Experimental results

In the laboratory, ErGa3 (Pm-3m, Z = 1, diffraction) shows a cell volume of 74.67 Å³. In the laboratory, Ni (Fm-3m, 4 atoms per cell) shows a cell volume of 43.61 Å³. In the laboratory, Li2NiO2 (Immm, Z = 2, diffraction) shows a cell volume of 93.89 Å³. In the laboratory, ZnMn2O4 (hetaerolite, I41/amd, Z = 4) shows a cell volume of 302.3 Å³. According to lab measurements, ZnCr2S4 (kalininite, Fd-3m, Z = 8) has a cell volume of 992.2 Å³. According to lab measurements, BiRhC8O8F12 (Pna21, 120 atoms per cell, 173 K, diffraction) has a cell volume of 1579 Å³. According to lab measurements, Nd2Ru2O7 (cubic pyrochlore, Fd-3m, 88 atoms per cell, 300 K, powder XRD Rietveld refinement) has a cell volume of 1110 Å³. In the laboratory, GdRe2 (MgZn2 type (C14), P63/mmc, Z = 4) shows a cell volume of 223.9 Å³. According to lab measurements, CuTi2S4 (spinel, Fd-3m, 56 atoms per cell) has a cell volume of 998.2 Å³. In the laboratory, C12H8Br2S (Pc, Z = 2, 100 K, diffraction) shows a cell volume of 571.9 Å³. In the laboratory, BaTe2 (I4/mcm, 12 atoms per cell, single crystal, single-crystal X-ray diffraction) shows a cell volume of 458.8 Å³. In the laboratory, SrSnB2O6 (R-3, hexagonal axes, 30 atoms per cell, diffraction) shows a cell volume of 354.5 Å³.